Calculated properties

Within DFT-r2SCAN, hexagonal La₃RuAl₃Si₂ (space group P6̄2m, #189) is found to have an E_hull of 58 meV/atom, a cohesive energy of 4.92 eV/atom, a DOS(EF) of 0.50 per eV per atom, an unenhanced Sommerfeld coefficient γ of 10.62 mJ/(mol K²) and a theoretical density of 5.47 g/cm³.

Within DFT-r2SCAN, La2ScPt4Zn3 (space group P-4m2) is found to have an E_hull of 71 meV/atom, a cohesive energy of 4.85 eV/atom, a DOS(EF) of 0.49 per eV per atom, an unenhanced Sommerfeld coefficient γ of 11.5 mJ/(mol K²), a theoretical density of 10.85 g/cm³ and a formation energy per atom including spin-orbit coupling of -0.932 eV/atom.

Within DFT-r2SCAN, orthorhombic Sr₂CuAg (space group Amm2, #38) is found to have an E_hull of 36 meV/atom, a cohesive energy of 2.74 eV/atom, a DOS(EF) of 0.59 per eV per atom, an unenhanced Sommerfeld coefficient γ of 5.52 mJ/(mol K²) and a theoretical density of 4.80 g/cm³.

tetragonal Ba₂Mg₄GaSn₃ (space group P4̄m2, #115) was studied in DFT-r2SCAN, where its E_hull equals 16 meV/atom, its cohesive energy equals 2.88 eV/atom, its DOS(EF) equals 0.44 per eV per atom, its unenhanced Sommerfeld coefficient γ equals 10.3 mJ/(mol K²), its theoretical density equals 4.65 g/cm³ and its formation energy per atom including spin-orbit coupling equals -0.524 eV/atom.

Within DFT-r2SCAN, monoclinic MgAg₃In (space group P2₁/c, #14) is found to have an E_hull of 53 meV/atom, a cohesive energy of 2.62 eV/atom, a DOS(EF) of 0.31 per eV per atom, an unenhanced Sommerfeld coefficient γ of 3.60 mJ/(mol K²) and a theoretical density of 8.13 g/cm³.

tetragonal Mg₂PdAu₄Zn (space group P4/mmm, #123) was studied in DFT-r2SCAN, where its E_hull equals 51 meV/atom, its cohesive energy equals 3.29 eV/atom, its DOS(EF) equals 0.31 per eV per atom, its unenhanced Sommerfeld coefficient γ equals 5.84 mJ/(mol K²), its theoretical density equals 12.69 g/cm³ and its formation energy per atom including spin-orbit coupling equals -0.463 eV/atom.

Within DFT-r2SCAN, hexagonal InMo₃Se₃ (space group P6₃/m, #176) is found to have an E_hull of 0.0 meV/atom, a cohesive energy of 4.36 eV/atom, a DOS(EF) of 0.017 per eV per atom, an unenhanced Sommerfeld coefficient γ of 0.28 mJ/(mol K²) and a theoretical density of 6.67 g/cm³. Experiment gives it a Sommerfeld coefficient of 0.91 mJ/(mol K²) for In2Mo6Se6 (with about 5% of the In missing, from 1.3 to 10 K, by relaxation calorimetry, on a single crystal).

triclinic Y₃CoAg (space group P1̄, #2) was studied in DFT-r2SCAN, where its E_hull equals 64 meV/atom, its cohesive energy equals 4.11 eV/atom, its DOS(EF) equals 0.80 per eV per atom, its unenhanced Sommerfeld coefficient γ equals 9.45 mJ/(mol K²) and its theoretical density equals 5.79 g/cm³.

Pd2MnAl (space group P4/mmm) was studied in DFT-r2SCAN, where its E_hull equals 5 meV/atom, its cohesive energy equals 4.49 eV/atom, its DOS(EF) equals 0.25 per eV per atom, its unenhanced Sommerfeld coefficient γ equals 2.32 mJ/(mol K²) and its theoretical density equals 8.44 g/cm³.

Within DFT-r2SCAN, VPd5Zn4 (space group P4/mmm) is found to have an E_hull of 8 meV/atom, a cohesive energy of 3.63 eV/atom, a DOS(EF) of 0.31 per eV per atom, an unenhanced Sommerfeld coefficient γ of 7.3 mJ/(mol K²) and a theoretical density of 9.97 g/cm³.

Within r2SCAN+rVV10, monoclinic Cu₂Te₃ (space group C2/m, #12) is found to have an E_hull of 54 meV/atom, a cohesive energy of 3.16 eV/atom, a DOS(EF) of 0.38 per eV per atom, an unenhanced Sommerfeld coefficient γ of 4.45 mJ/(mol K²), a theoretical density of 7.39 g/cm³ and a formation energy per atom including spin-orbit coupling of 0.002 eV/atom.

Within DFT-r2SCAN, orthorhombic YGa₆Al₅ (space group Cmmm, #65) is found to have an E_hull of 141 meV/atom, a cohesive energy of 3.32 eV/atom, a DOS(EF) of 0.40 per eV per atom, an unenhanced Sommerfeld coefficient γ of 11.2 mJ/(mol K²) and a theoretical density of 5.03 g/cm³.

trigonal La₃N₂ (space group P3̄m1, #164) was studied in r2SCAN+rVV10, where its E_hull equals 3 meV/atom, its cohesive energy equals 5.75 eV/atom, its DOS(EF) equals 0.47 per eV per atom, its unenhanced Sommerfeld coefficient γ equals 5.55 mJ/(mol K²) and its theoretical density equals 6.42 g/cm³.

Within DFT-r2SCAN, NiPdSn4 (space group P4/mmm) is found to have an E_hull of 14 meV/atom, a cohesive energy of 3.86 eV/atom, a DOS(EF) of 0.37 per eV per atom, an unenhanced Sommerfeld coefficient γ of 5.16 mJ/(mol K²), a theoretical density of 8.28 g/cm³ and a formation energy per atom including spin-orbit coupling of -0.220 eV/atom.

Within r2SCAN+rVV10, monoclinic PdSbTe₄ (space group P2/m, #10) is found to have an E_hull of 49 meV/atom, a cohesive energy of 3.06 eV/atom, a DOS(EF) of 0.47 per eV per atom, an unenhanced Sommerfeld coefficient γ of 6.66 mJ/(mol K²), a theoretical density of 7.37 g/cm³ and a formation energy per atom including spin-orbit coupling of -0.178 eV/atom.

Ca2Au3In6 (space group P-62m) was studied in DFT-r2SCAN, where its E_hull equals 55 meV/atom, its cohesive energy equals 3.11 eV/atom, its DOS(EF) equals 0.31 per eV per atom, its unenhanced Sommerfeld coefficient γ equals 8.1 mJ/(mol K²), its theoretical density equals 8.21 g/cm³ and its formation energy per atom including spin-orbit coupling equals -0.506 eV/atom.